Computed values

compound  symmetry  case  method  remark  result  measured
BaMn<sub>2</sub>P<sub>2</sub>  I4/mmm  -  rev-vdW-DF2  -  enthalpy of formation -0.8 eV atom⁻¹  -
Ni<sub>2</sub>AuZn  Cmmm  -  DFT-HSE06  -  lowest optical-branch frequency at the BZ center (negative for an imaginary mode) 50.26 cm^-1  -
SiSeS  Ima2  -  r²SCAN and r²SCAN+rVV10  signs depend on the cell's orientation  Pockels coefficient r<sub>42</sub> -0.45 pm/V; Pockels coefficient r<sub>23</sub> -0.25 pm/V; Pockels coefficient r<sub>33</sub> 0.16 pm/V; Pockels coefficient r<sub>13</sub> 0.04 pm/V; Pockels coefficient r<sub>51</sub> -0.02 pm/V  -
Sr<sub>2</sub>Rh<sub>2</sub>Sn<sub>3</sub>  C2/m  -  DFT-r2SCAN  -  maximum ρλ over the transport axes 31.8 ×10⁻¹⁶ Ω m²  -
Hg<sub>4</sub>STe<sub>3</sub>  Amm2  same cell size and shape as Cd<sub>4</sub>STe<sub>3</sub>  WC  -  calculated band-gap energy 0.0 eV  -
Cs<sub>2</sub>CdTiO<sub>4</sub>  I-4  -  mBJ  -  E<sub>onset</sub> (α = 10 μm⁻¹) 5.405 eV; R at 589 nm 8.018 %; refractive index at 589 nm 1.790; Im(ñ) at 589 nm 0.000; refractive index at 193 nm 2.181; Im(ñ) at 193 nm 0.607  -
Ho<sub>3</sub>Ni<sub>6</sub>Al<sub>2</sub>  Im-3m  -  DFT-r2SCAN  -  unscreened free-carrier plasma energy ħω_p 2.35 eV; first (lowest) plasmon energy 14.08 eV; plasmonic FOM (−Re ε/Im ε) at 633 nm 0.38; fraction of incident sunlight absorbed by an opaque specimen 39 %; T<sub>vis</sub> of a 10 nm film 21 %; mean interband ε″ (800–2500 nm) 45  -
Zr<sub>2</sub>WNi  P4/mmm  -  DFT-r2SCAN  -  density of states at the Fermi level 0.80 per eV per atom  -
a-Al–Si–La–O (21.1 at.% Al, 11.3 at.% Si, 5.3 at.% La and 62.3 at.% O)  -  -  r²SCAN+rVV10  a learned potential made the glass  electronic dielectric constant 2.88; static dielectric constant ε<sub>0</sub> 9.64  -
NiSn  P6/mmm  -  DFT-r2SCAN  -  maximum ρλ over the transport axes 15.5 ×10⁻¹⁶ Ω m²  -
2H-AlN  -  defect pair of Zn on the Al site and Mg on the Al site  DFT-HSE06  -  E(+/0) - E<sub>VBM</sub> 0.17 eV; E<sub>CBM</sub> - E(+/0) 5.43 eV; E(0/−) - E<sub>VBM</sub> 0.60 eV; E<sub>CBM</sub> - E(0/−) 5.00 eV; E(−/2−) - E<sub>VBM</sub> 1.73 eV; E<sub>CBM</sub> - E(−/2−) 3.87 eV  -
BaMgAu  P-62m  -  TM  -  calculated band-gap energy 0.0 eV  -
CaCrSi2O6  Pbca  -  r²SCAN+U  -  E<sub>hull</sub> 101 meV/atom; density 3.28 g/cm3  -
SbAs<sub>2</sub>P  P4mm  -  DFT-r2SCAN  -  volume per atom 22 Å3/atom  -
(010)-oriented Ba<sub>5</sub>Mo<sub>2</sub>O<sub>10</sub> surface  Cc  a half-occupied layer of Ba<sub>4</sub>O<sub>2</sub> termination above O, from the bulk band edges  r²SCAN+U  -  surface electron affinity χ 0.8 eV  -
Y<sub>6</sub>Au<sub>5</sub>Zn  Cmmm  -  DFT-r2SCAN  -  ε<sub>2</sub>^inter(3 eV) 7.4; ε<sub>2</sub>^inter(5 eV) 6.4  -
FeNiIr<sub>2</sub>  I-4m2  -  DFT-r2SCAN  -  Fe–Ir nearest-neighbor distance 2.62 angstrom; Ni–Ir nearest-neighbor distance 2.62 angstrom  -
RbNaGe<sub>2</sub>As<sub>2</sub>  P3m1  -  r²SCAN+rVV10 shifted to the HSE06 gap  -  ordinary index n<sub>o</sub> at 589 nm (E ⊥ c) 4.24; refractive index along the c axis at 589 nm 3.10  -
YbCd<sub>3</sub>O<sub>4</sub>  Cmmm  -  DFT-r2SCAN  -  electron occupation of the 5d subshell per ytterbium atom 1.2; ytterbium 5d band centre (filled states only, Fermi level at zero) -6.01 eV; electron occupation of the 4f subshell per ytterbium atom 13.5; ytterbium 4f band centre (filled states only, Fermi level at zero) -0.89 eV; electron occupation of the 4d subshell per cadmium atom 9.9; cadmium 4d band centre (filled states only, Fermi level at zero) -9.68 eV  -
(110)-oriented NdCr<sub>4</sub>Al<sub>8</sub> surface  I4/mmm  2 Cr termination above 2 Al  DFT-r2SCAN  -  E<sub>vac</sub> − E<sub>F</sub> 4.1 eV  -
TiIrAl2  I-4m2  (100) surface, 5.8 Å film  r²SCAN+SOC  doubtful: it includes the strain energy of another functional's geometry  γ<sub>surf</sub> 2.0 J m⁻²  -
AuBr  P4<sub>2</sub>/ncm  -  r²SCAN+rVV10  -  E<sub>hull</sub> 8 meV/atom; cohesive energy of the solid 2.75 eV atom⁻¹; density 8.45 g/cm3; formation energy E<sub>f</sub> calculated with spin–orbit coupling (SOC) -0.080 eV atom⁻¹  formation enthalpy -14 kJ/mol (powder, 298.15 K, evaluated thermochemical table); AuBr (phase not stated): cohesive energy 494 kJ/mol (heats of formation), density 7.9 g/cm³
C<sub>7</sub>H<sub>7</sub>CuNO<sub>6</sub>  C2/c  -  r²SCAN+rVV10  -  Cu quadrupolar coupling magnitude 95.0 MHz; Cu NQR frequency ν<sub>NQR</sub> (highest line) 52.0 MHz  -
C2/m TaSb2(20-1) on R-3c LaAlO3(10-14)  -  -  r²SCAN+rVV10  -  shortest nearest-neighbour distance across the interface 2.08 angstrom; interface dipole Δ 0.96 eV  -
La<sub>2</sub>Rh<sub>4</sub>AgAs<sub>3</sub>  P-4m2  neutral Ag on the La site, periodic cell with 30 atoms  WC  -  density of states N(E) averaged over approximately E<sub>F</sub> ± 0.4 eV 0.558 states/eV per atom  -
CsK4BaMg8Ga8(NO)F48·2H2O  P1  -  DFT-r2SCAN  -  magnetic moment 0.0 μ_B/atom  -
InSbSe<sub>2</sub>  R-3m  -  r²SCAN+rVV10  -  vibrational free energy at 50 K 15 meV/atom; vibrational free energy at 100 K 6 meV/atom; vibrational free energy at 200 K -26 meV/atom; vibrational free energy at 298 K -71 meV/atom; vibrational free energy at 600 K -252 meV/atom; vibrational free energy at 1000 K -553 meV/atom  -
CuGaSeS  I2<sub>1</sub>2<sub>1</sub>2<sub>1</sub>  N on the S site, at the chemical potential limit most favorable to the defect  r²SCAN with HSE06 band edges  -  E<sub>form</sub> (E<sub>F</sub> at midgap) 1.75 eV  -
C6H2KN3O7  P21/m  holes  r²SCAN + spin-orbit coupling  -  Seebeck coefficient at 300 K and a carrier concentration of 1e+18 cm⁻³ 666 μV K⁻¹; Seebeck coefficient at 300 K and a carrier concentration of 1e+19 cm⁻³ 468 μV K⁻¹; Seebeck coefficient at 300 K and a carrier concentration of 1e+20 cm⁻³ 272 μV K⁻¹; Seebeck coefficient at 300 K and a carrier concentration of 1e+21 cm⁻³ 86 μV K⁻¹  -
Cu5Al2Si  I4/mmm  -  DFT-r2SCAN  -  Drude plasma energy ħΩ_p 7.44 eV; RMS Fermi velocity 9.78 ×10⁵ m/s; ρ·λ 9.26 ×10⁻¹⁶ Ω m²; lowest plasma frequency ω<sub>p</sub> 7.25 eV; ħω_p (max) 7.80 eV; best-axis ρλ 8.86 ×10⁻¹⁶ Ω m²  -
BaAl<sub>2</sub>Se<sub>4</sub>  Cccm  -  DD-RSH-CAM  -  calculated band-gap energy 4.7 eV  -
W4Se5Te3  P3m1  -1% biaxial strain in the (0001) plane  HSE06@PBE  -  calculated lowest direct band-gap energy E<sub>dir</sub> 1.027 eV  -